With r2SCAN + spin-orbit coupling, we obtain for BaMgSbH in P3m1 a r2SCAN gap with the coupling of 1.97 eV.
With r2SCAN + spin-orbit coupling, we obtain for trigonal La₆Al₂SiSe₁₄ in P3 a r2SCAN gap with the coupling of 1.90 eV.
Calculations on rhombohedral RbAg₂InBr₆ in R3 with r2SCAN + spin-orbit coupling yield a r2SCAN gap with the coupling of 1.56 eV.
Calculations on Sr3Ga2HfO8 in P-3m1 with r2SCAN + spin-orbit coupling yield a r2SCAN gap with the coupling of 4.21 eV.
With r2SCAN + spin-orbit coupling, we obtain for tetragonal KBa₂LaF₈ in I4̄m2 a r2SCAN gap with the coupling of 7.36 eV.
With r2SCAN + spin-orbit coupling, we obtain for monoclinic InGeF₃ in Cm a r2SCAN gap with the coupling of 2.58 eV.
Calculations on monoclinic C₈H₈N₂S₂ in P2₁/c with r2SCAN + spin-orbit coupling yield a r2SCAN gap with the coupling of 2.38 eV.
With r2SCAN + spin-orbit coupling, we obtain for Cs2CdThO4 in P2/m a r2SCAN gap with the coupling of 2.70 eV.
With r2SCAN + spin-orbit coupling, we obtain for monoclinic VC₁₀O₆N₃H₈ in C2 a r2SCAN gap with the coupling of 3.19 eV.
With r2SCAN + spin-orbit coupling, we obtain for monoclinic Y₂CoRhO₆ in P2₁/c a r2SCAN gap with the coupling of 1.08 eV.
Calculations on triclinic Bi₄MgO₈ in P1̄ with r2SCAN + spin-orbit coupling yield a r2SCAN gap with the coupling of 1.08 eV.
Calculations on orthorhombic ordered Ba₀.₅Sr₀.₅Y₂O₄ in Pmc2₁ with r2SCAN + spin-orbit coupling yield a r2SCAN gap with the coupling of 4.00 eV.
Calculations on CuAlCl4 in P-42c with r2SCAN + spin-orbit coupling yield a r2SCAN gap with the coupling of 3.03 eV. In the lab, it shows an optical gap of 4.39 eV (powder, diffuse reflectance).
With r2SCAN + spin-orbit coupling, we obtain for LiZn2F5 in Cmcm a r2SCAN gap with the coupling of 4.79 eV.
Calculations on monoclinic Be(NH₃)₂F₂ in P2₁/c with r2SCAN + spin-orbit coupling yield a r2SCAN gap with the coupling of 6.87 eV.
Calculations on chalcopyrite CuGaSe2 in I-42d with r2SCAN + spin-orbit coupling yield a r2SCAN gap with the coupling of 0.54 eV. Measurements on it find a band gap of 1.67 eV (chalcopyrite, direct).